Sc2ZrTi3Mn2P4 (Cm)
functional: SevenNet-l3i5 (machine-learned potential)
Hill-averaged shear modulus G_H: 55.29 GPa
aggregate Young's modulus Y (VRH): 144.6 GPa
maximum zone-centre vibrational frequency of the computational cell: 407.2 1/cm
Sc2Zr3Ti3P4–Sc2Ti3Mn3P4 mixing energy (Pmm2 endmembers as reference): 20.17 meV per atom
Poisson's ratio from the Hill-averaged bulk and shear moduli: 0.307
isotropic aggregate V_P: 6.273 km/s

ScW5 (Cmmm)
functional: PET-OMAD-S (machine-learned potential)
Hill-averaged shear modulus G_H: 92.38 GPa
aggregate Young's modulus Y (VRH): 244.6 GPa
Poisson's ratio from the Hill-averaged bulk and shear moduli: 0.324
isotropic aggregate V_P: 4.626 km/s
v_t (polycrystal): 2.362 km/s
Θ_D (elastic): 311.9 K

Hg3S2Te (Imm2)
functional: Stillinger-Weber (force field)
Hill-averaged shear modulus G_H: 19.17 GPa
aggregate Young's modulus Y (VRH): 51.76 GPa
Poisson's ratio from the Hill-averaged bulk and shear moduli: 0.350
isotropic aggregate V_P: 3.231 km/s
v_t (polycrystal): 1.553 km/s
Θ_D (elastic): 172.0 K

Ti5Ru4Pd (P4/mmm)
functional: PET-OMat-S (machine-learned potential)
Hill-averaged shear modulus G_H: 78.51 GPa
aggregate Young's modulus Y (VRH): 207.0 GPa
C11: 329.5 GPa
C12: 112.5 GPa
C13: 146.0 GPa
C33: 246.9 GPa

Cu2GeSeS2 (Cc)
functional: DFT-PBEsol
Hill-averaged shear modulus G_H: 33.03 GPa
aggregate Young's modulus Y (VRH): 87.01 GPa
Poisson's ratio from the Hill-averaged bulk and shear moduli: 0.317
isotropic aggregate V_P: 4.961 km/s
v_t (polycrystal): 2.567 km/s
Θ_D (elastic): 321.0 K

Hf2TaMoGe2 (Pmc2_1)
functional: MACE-MPA-0 (machine-learned potential)
Hill-averaged shear modulus G_H: 91.58 GPa
aggregate Young's modulus Y (VRH): 234.8 GPa
maximum zone-centre vibrational frequency of the computational cell: 251.2 1/cm
HfMoGe–HfTaGe mixing energy (Pnma endmembers as reference): -9.714 meV per atom
Poisson's ratio from the Hill-averaged bulk and shear moduli: 0.282
isotropic aggregate V_P: 4.954 km/s

K2Tl2Se3S (Fmm2)
functional: PET-OMAD-S (machine-learned potential)
Hill-averaged shear modulus G_H: 10.46 GPa
aggregate Young's modulus Y (VRH): 27.04 GPa
maximum zone-centre vibrational frequency of the computational cell: 255.7 1/cm
KTlSe2–KTlS2 mixing energy (I4/mcm endmembers as reference): 3.664 meV per atom
Poisson's ratio from the Hill-averaged bulk and shear moduli: 0.293
isotropic aggregate V_P: 2.510 km/s

PtZn2Ga (P6_3/mmc)
functional: PET-OMat-S (machine-learned potential)
Hill-averaged shear modulus G_H: 37.85 GPa
aggregate Young's modulus Y (VRH): 102.2 GPa
C11: 187.1 GPa
C12: 114.1 GPa
C13: 60.98 GPa
C33: 180.4 GPa

RhPt5Ru4 (P4/mmm)
functional: DFT-PBEsol
Hill-averaged shear modulus G_H: 160.9 GPa
aggregate Young's modulus Y (VRH): 412.0 GPa
C11: 515.8 GPa
C12: 183.3 GPa
C13: 238.8 GPa
C33: 459.8 GPa

Ga3BNAs3 (Amm2)
functional: DFT-PBEsol
Hill-averaged shear modulus G_H: 61.64 GPa
aggregate Young's modulus Y (VRH): 152.8 GPa
Poisson's ratio from the Hill-averaged bulk and shear moduli: 0.240
H_V (empirical estimate): 9.307 GPa
isotropic aggregate V_P: 5.700 km/s
v_t (polycrystal): 3.335 km/s

ordered In0.6Ga0.4N (I-4m2)
functional: DFT-PBEsol
Hill-averaged shear modulus G_H: 68.11 GPa
aggregate Young's modulus Y (VRH): 178.0 GPa
C11: 267.2 GPa
C12: 62.26 GPa
C13: 127.5 GPa
C33: 209.8 GPa

LaCu5 (F-43m)
functional: PET-OMAD-S (machine-learned potential)
Hill-averaged shear modulus G_H: 32.48 GPa
aggregate Young's modulus Y (VRH): 88.31 GPa
C11: 145.4 GPa
C12: 84.21 GPa
C44: 33.82 GPa
Poisson's ratio from the Hill-averaged bulk and shear moduli: 0.359

Al2H5F (C2)
functional: DFT-PBEsol
Hill-averaged shear modulus G_H: 42.83 GPa
aggregate Young's modulus Y (VRH): 89.96 GPa
maximum zone-centre vibrational frequency of the computational cell: 1953 1/cm
AlH3–AlF3 mixing energy (R-3c endmembers as reference): 28.02 meV per atom
Poisson's ratio from the Hill-averaged bulk and shear moduli: 0.050
isotropic aggregate V_P: 6.994 km/s

C16 Al2Cu
functional: PET-OMAD-S (machine-learned potential)
Hill-averaged shear modulus G_H: 35.33 GPa
aggregate Young's modulus Y (VRH): 94.94 GPa
C11: 150.9 GPa
C12: 76.36 GPa
C13: 75.62 GPa
C33: 154.9 GPa
measured: shear modulus 41.4 GPa (4.2 K, ultrasonic pulse-echo), Young's modulus 109.9 GPa (theta phase, 4.2 K, pulse-echo-overlap ultrasound)

Sr2BN2Cl (R-3m)
functional: PET-OMat-S (machine-learned potential)
Hill-averaged shear modulus G_H: 17.02 GPa
aggregate Young's modulus Y (VRH): 45.33 GPa
C11: 79.35 GPa
C12: 31.20 GPa
C13: 27.65 GPa
C33: 73.19 GPa

Ta6C3N (R3)
functional: MACE-MPA-0 (machine-learned potential)
Hill-averaged shear modulus G_H: 132.1 GPa
aggregate Young's modulus Y (VRH): 346.1 GPa
C11: 495.2 GPa
C12: 217.9 GPa
C13: 213.2 GPa
C33: 458.7 GPa